Task: estimate the r²SCAN result for Rb<sub>3</sub>CrO<sub>3</sub>F<sub>3</sub> (No. 146).
Answer: lowest optical phonon at the zone centre (negative if imaginary) 58.30 cm⁻¹

Task: estimate the HSE result for the Hf<sub>3</sub>TiO<sub>8</sub> (010) surface (No. 2) (top layer 2 O, then 2 O and 2 Hf, from the bulk band edges).
Answer: surface electron affinity 3.73 eV

Q: What does HSE give for Cu<sub>2</sub>Si<sub>2</sub>As<sub>3</sub>P (No. 5)?
A: The calculated band gap is 0.00 eV.

Task: estimate the DD-RSH-CAM result for interstitial H in pre-perovskite PbTiO3 (I4/m).
Answer: transition level above valence band (+1/0) 3.23 eV, transition level below conduction band (+1/0) 1.11 eV, transition level above valence band (0/-1) 4.04 eV and transition level below conduction band (0/-1) 0.30 eV

Task: estimate the r²SCAN result for Ba<sub>5</sub>(BO<sub>3</sub>)<sub>3</sub>(CN) (No. 20).
Answer: mean on site force constant (Ba) 106 N/m, mean on site force constant (B) 592 N/m, mean on site force constant (C) 597 N/m, mean on site force constant (O) 267 N/m and mean on site force constant (N) 588 N/m

Q: What does r²SCAN+rVV10 give for C<sub>4</sub>H<sub>6</sub>Cl<sub>2</sub>N<sub>2</sub>OV (No. 2)?
A: The elastic constant (C44) is 14.3 GPa, the elastic constant (C55) is 13.9 GPa, the elastic constant (C66) is 8.9 GPa, the elastic constant (C14) is -0.1 GPa, the elastic constant (C15) is -2.7 GPa and the elastic constant (C16) is -1.2 GPa.

Task: estimate the r²SCAN result for Ca<sub>8</sub>Pd<sub>3</sub>Au (No. 89).
Answer: volume 28.1 Å³/atom

Task: estimate the GGA-PBEsol result for PtAg<sub>2</sub>Cu<sub>3</sub> (No. 10) (on the lattice of NiAg2Cu3).
Answer: density of states within about 0.2 eV of the Fermi level 0.308 states/eV per atom

Task: estimate the PBE0 result for Al on Si's site next to B on Si's site in β-Si3N4 (P63/m).
Answer: transition level above valence band (0/-1) 1.42 eV and transition level above valence band (-1/-2) 2.14 eV

Q: What does PBEsol+D3(BJ) give for cadmium diphosphide (CdP<sub>2</sub>) (No. 33) (-1.5% uniaxial strain along [010], other dimensions held)?
A: The energy relative to the unstrained cell is 1.716 meV/atom and the uniaxial stress, positive in tension is -1.444 GPa.

Task: estimate the r²SCAN+rVV10 result for Tl2Sn2S5 (C2/c).
Answer: volume 26.0 Å³/atom
Experiment gives it a volume of 25.97 Å³/atom (diffraction).

Q: What does r²SCAN give for Hf3ZnIn2 (P4/mmm)?
A: The colour CIELAB (L*) is 74, the colour CIELAB (a*) is 2, the colour CIELAB (b*) is 0.00 and the colour CIELAB (C*) is 2.

Q: What does r²SCAN+rVV10 give for CaMgSbBr (No. 186)?
A: The volume is 30.9 Å³/atom.

Task: estimate the LDA result for CuAuSn (No. 216).
Answer: calculated band gap 0.00 eV

Task: estimate the MS1 result for K<sub>2</sub>SrI<sub>4</sub> (No. 12).
Answer: volume 49.3 Å³/atom

Task: estimate the LAK result for Ba<sub>2</sub>SmInSe<sub>5</sub> (No. 36).
Answer: formation energy -1.88 eV/atom

Task: estimate the HSE result for a P-site vacancy in Sr<sub>3</sub>ScP<sub>3</sub> (No. 14) (site 4e at 0.38 0.08 0.66).
Answer: transition level above valence band (+3/+2) 0.17 eV, transition level below conduction band (+3/+2) 2.18 eV, transition level above valence band (+2/+1) 1.10 eV, transition level below conduction band (+2/+1) 1.25 eV, transition level above valence band (+1/0) 2.12 eV and transition level below conduction band (+1/0) 0.23 eV

Q: What does r²SCAN+rVV10 and r²SCAN give for HgIn2Se4 (I-4)?
A: The mean longitudinal polar phonon is 19 meV.

Task: estimate the GGA-PBEsol result for Ag substituting for Ti in B2 TiCo (Pm-3m) (12.5% Ag).
Answer: density of states within about 0.4 eV of the Fermi level 0.956 states/eV per atom, spin polarisation near the Fermi level 10.76 %, net spin moment of the cell 3.391 μB and largest spin moment on one atom 0.501 μB

Task: estimate the r²SCAN with HSE06 band edges result for the Zr<sub>3</sub>In/Si(111) interface (remark: this method failed its lab check).
Answer: electron barrier 0.19 eV and hole barrier 0.93 eV

Q: What does PBEsol+DMFT at 600 K give for K<sub>3</sub>Na<sub>2</sub>Sr<sub>3</sub>Nb<sub>4</sub>Mo<sub>4</sub>O<sub>24</sub> (No. 215)?
A: The magnetic ions' share of the states at the poorer edge of the gap by DMFT, taken as 0 if there is no gap or a wide band sets it is 0.00 %.

Task: estimate the HSE06+SOC result for hole carriers in In<sub>5</sub>As<sub>3</sub>S<sub>3</sub> (No. 25).
Answer: Seebeck coefficient at 600 K (doping 1e+18 per cm³) 499 μV/K, Seebeck coefficient at 600 K (doping 1e+19 per cm³) 302 μV/K, Seebeck coefficient at 600 K (doping 1e+20 per cm³) 114 μV/K and Seebeck coefficient at 600 K (doping 1e+21 per cm³) 33 μV/K

Q: What does r²SCAN give for Ti4Mo3Ir (Pmmm)?
A: The states at the Fermi level is 1.11 per eV per atom.

Task: estimate the EAM (force field) result for Cu<sub>4</sub>PtAl<sub>5</sub> (No. 123) (remark: doubtful: it relaxed to a cell whose proportions differ from the given one's by over 8%).
Answer: lowest optical phonon at the zone centre (negative if imaginary) 54.02 cm⁻¹

Q: What does PET-OMat-S (machine-learned potential) give for Bi substituting for Sc (next to 3 Si and 3 Te) in Sc8Si3Te4Se (R-3m) (1 in 16)?
A: The substitution energy is 2.66 eV.

Q: What does r²SCAN give for Ca<sub>7</sub>CuPt<sub>2</sub>O<sub>12</sub> (No. 5)?
A: The electron mass (at 2° from c) is 3.6 m_e and the electron mass (at 2° from the normal to the bc plane) is 32 m_e.

Q: What does r²SCAN give for Y<sub>6</sub>PdAl (No. 139)?
A: The magnetic moment is 0.00 μB/atom.

Task: estimate the r²SCAN result for Mg<sub>3</sub>Ir<sub>5</sub>Si<sub>2</sub> (No. 127).
Answer: elastic constant (C11) 260 GPa, elastic constant (C12) 118 GPa, elastic constant (C13) 160 GPa, elastic constant (C33) 203 GPa, elastic constant (C44) 104 GPa and elastic constant (C66) 96.2 GPa

Task: estimate the r²SCAN result for Au4Al3 (I4/mmm).
Answer: superconducting temperature at other mu star (0.10) 0.00 K and superconducting temperature at other mu star (0.16) 0.00 K

Q: What does HSE give for Dy on Ag's site in RbAg3S2 (C2/m) (site 4i at 0.4 0 0.35) (remark: further charges may be stable; 4f levels left out)?
A: The transition level above valence band (+2/+1) is 1.06 eV, the transition level below conduction band (+2/+1) is 0.08 eV, the transition level above valence band (+1/0) is 1.12 eV and the transition level below conduction band (+1/0) is 0.02 eV.

Q: What does r²SCAN shifted to the HSE06 gap give for SrCaCl<sub>2</sub>F<sub>2</sub> (No. 129)?
A: The refractive index at 589 nm (across c) is 1.71 and the refractive index at 589 nm (along c) is 1.69.

Task: estimate the r²SCAN+rVV10 result for La<sub>3</sub>InTe<sub>6</sub> (No. 11).
Answer: magnetic moment 0.00 μB/atom